{"compound": "A15 Ti3Ir", "space_group": "Pm-3n", "method": "DFT (r2SCAN)", "lowest optical phonon frequency at Γ (imaginary shown as negative) [cm^-1]": 97.66}
{"compound": "Tb3W2B10", "space_group": "P6/mmm", "method": "DFT-PBE", "D_calc [g/cm^3]": 10.02, "signed distance to the hull of all other phases (positive above) [meV/atom]": 111, "density of states at the Fermi level [per eV per atom]": 0.22}
{"compound": "WGeC2", "space_group": "P-4m2", "method": "DFT (r2SCAN)", "D_calc [g/cm^3]": 9.098, "nearest-neighbor distance averaged over all atoms [Å]": 2.026, "lattice parameter along the a axis [Å]": 3.255, "unit-cell edge length c [Å]": 4.831, "mean distance d_avg of the 4 nearest atoms from the Ge site [Å]": 2.028}
{"compound": "Nb3Pt4Sn4", "space_group": "Pmm2", "method": "DFT (r2SCAN)", "D_calc [g/cm^3]": 10.53, "cohesive energy E_c [eV atom⁻¹]": 5.54, "density of states at the Fermi level [per eV per atom]": 0.39}
{"compound": "CsAgF6", "space_group": "R-3", "method": "r2SCAN+rVV10", "atomic volume [Å^3/atom]": 16.6}
{"compound": "ZnGeN2", "space_group": "R-3m", "system": "+1.2% biaxial strain parallel to (0001)", "method": "PET-OMat-S (machine-learned potential)", "atomic volume [Å^3/atom]": 10.0, "measured": "unstrained ZnGeN2 (Pna21): volume = 11.40 Å³/atom (diffraction)"}
{"compound": "alpha-LiGaO2", "space_group": "R-3m", "method": "DFT-PBEsol", "G_VRH [GPa]": 81.39, "Young's modulus E in the Hill approximation [GPa]": 202.8, "C11 [GPa]": 334.2, "C12 [GPa]": 98.16, "C13 [GPa]": 42.39}
{"compound": "NiPt", "space_group": "P-6m2", "method": "revPBE", "computed band-gap energy [eV]": 0.00, "measured": "Pt0.5Ni0.5 (alloy, disordered fcc, Fm-3m): band gap = 0 eV (a metal, no gap)"}
{"compound": "TmMg5Ir4", "space_group": "P4/m", "method": "DFT (r2SCAN)", "D_calc [g/cm^3]": 10.69, "density of states at the Fermi level [per eV per atom]": 0.309}
{"compound": "Hf3Ti", "space_group": "Pm-3m", "method": "DFT-PBEsol", "D_calc [g/cm^3]": 11.95, "nearest-neighbor distance averaged over all atoms [Å]": 3.060, "lattice parameter along the a axis [Å]": 4.327, "average bond length from Hf to its 12 closest atoms [Å]": 3.060, "average bond length from Ti to its 12 closest atoms [Å]": 3.060}
{"compound": "GeSb2Te4", "system": "2D slab, at the lattice parameters of SnSb2Te4", "method": "HSE06@PBE", "computed minimum direct energy gap [eV]": 1.169}
{"compound": "delafossite CuGaO2", "space_group": "R-3m", "system": "-1.2% biaxial strain in the (0001) plane", "method": "DFT-PBEsol", "remark": "without LO-TO splitting", "highest optical phonon frequency at Γ [cm^-1]": 711, "measured": "unstrained CuGaO2 (rhombohedral delafossite, R-3m): highest zone-centre phonon = 729 cm⁻¹ (Raman spectroscopy)"}
{"compound": "Ce3Sn", "space_group": "Pm-3m", "method": "DFT (r2SCAN)", "formation energy from the elements [eV atom⁻¹]": -0.52}
{"compound": "Ti2AlN", "space_group": "P63/mmc", "method": "DFT-PBEsol", "formation energy from the elements [eV atom⁻¹]": -1.29}
{"compound": "Mg2Sc3SbO9", "space_group": "P3c1", "method": "hybrid DFT (HSE06)", "computed smallest direct band-gap energy E_g,dir [eV]": 5.72}
{"compound": "layered alpha-LiAlO2", "system": "+1.6% equibiaxial strain in (11-20), other strain components zero", "method": "HSE06@PBE", "computed minimum direct energy gap [eV]": 7.998}